Task: estimate the r2SCAN+rVV10 result for Na2PbI4 (Cmmm).
Answer: cell volume per atom 37.4 Å3/atom

Q: What does PBEsol+D3 give for frankdicksonite (barium difluoride)?
A: The cell volume per atom is 19.1 Å3/atom.
Experiment gives it a volume of 19.86 Å³/atom (diffraction).

Q: What does PBEsol give for CaMg$_2$N$_2$ (calcium magnesium nitride) (P$\bar{3}$m1)?
A: The cell volume per atom is 13.0 Å3/atom.

Q: What does PET-MAD-S 1.6 (machine-learned potential) give for zinc-blende magnesium telluride?
A: The cell volume per atom is 33.7 Å3/atom.
Measurements on MgTe (P63mc) find a volume of 33.00 Å³/atom (diffraction).

Task: estimate the r2SCAN+U result for ordered Na$_{0.5}$Li$_{0.5}$VCl$_3$ (P312).
Answer: cell volume per atom 21.3 Å3/atom

Task: estimate the r²SCAN result for CaThF5 (P212121).
Answer: cell volume per atom 15.2 Å3/atom

Q: What does PBEsol give for rutile tin(IV) oxide (P4$_2$/mnm) (initial structure: rutile)?
A: The cell volume per atom is 12.2 Å3/atom.
When it is measured, the volume is 11.92 Å³/atom (diffraction).

Q: What does RPBE give for ordered Hf$_{0.25}$Zr$_{0.5}$Ti$_{0.25}$N (P4/mmm)?
A: The cell volume per atom is 11.7 Å3/atom.

Q: What does optB88-vdW give for cubic boron monoarsenide (F$\bar{4}$3m) ((111) biaxial strain, ε = +1.6%)?
A: The cell volume per atom is 14.4 Å3/atom.
As measured, unstrained BAs (F-43m) has a volume of 13.63 Å³/atom (diffraction).

Task: estimate the r2SCAN+rVV10 result for LiLu$_3$SiS$_7$ (P6$_3$).
Answer: cell volume per atom 18.9 Å3/atom

Task: estimate the r²SCAN result for Ba$_5$Hf$_3$Sb$_2$O$_{15}$ (Cmcm).
Answer: cell volume per atom 15.0 Å3/atom

Task: estimate the HSE06 result for La$_3$AuO$_4$ (P4/mmm).
Answer: cell volume per atom 20.2 Å3/atom

Task: estimate the r²SCAN result for Li$_2$CeAs$_2$ (P$\bar{3}$m1).
Answer: cell volume per atom 21.5 Å3/atom

Task: estimate the optB86b-vdW result for WTeSe (C2/m).
Answer: cell volume per atom 23.8 Å3/atom

Q: What does PBE give for SnSb (I4mm)?
A: The cell volume per atom is 31.1 Å3/atom.
Experimentally, SnSb (Fm-3m) has a volume of 28.79 Å³/atom (diffraction).

Q: What does r²SCAN give for CsTaWO$_6$ (Cm)?
A: The cell volume per atom is 16.1 Å3/atom.

Task: estimate the RPBE result for AuAg$_2$Sn (P3m1).
Answer: cell volume per atom 20.9 Å3/atom

Task: estimate the r²SCAN result for ThBeGa2Si (I4mm).
Answer: cell volume per atom 17.5 Å3/atom

Q: What does PBE give for BaRh$_2$Al$_2$ (I4/mmm)?
A: The cell volume per atom is 21.3 Å3/atom.

Q: What does r²SCAN give for NaCuSe (P4/nmm)?
A: The cell volume per atom is 18.7 Å3/atom.
In the lab, it shows a volume of 19.11 Å³/atom (diffraction).

Q: What does r²SCAN give for NdNiAs2 (P4/nmm)?
A: The cell volume per atom is 19.5 Å3/atom.

Q: What does optB88-vdW give for NaCl-type titanium monoboride?
A: The cell volume per atom is 11.7 Å3/atom.
Experiment gives TiB (Pnma) a volume of 10.67 Å³/atom (diffraction).

Task: estimate the r2SCAN+rVV10 result for Ba$_2$ScVO$_6$ (R$\bar{3}$m).
Answer: cell volume per atom 13.7 Å3/atom

Q: What does PBEsol give for ordered In$_{0.75}$Ga$_{0.25}$P (P$\bar{4}$3m)?
A: The cell volume per atom is 24.0 Å3/atom.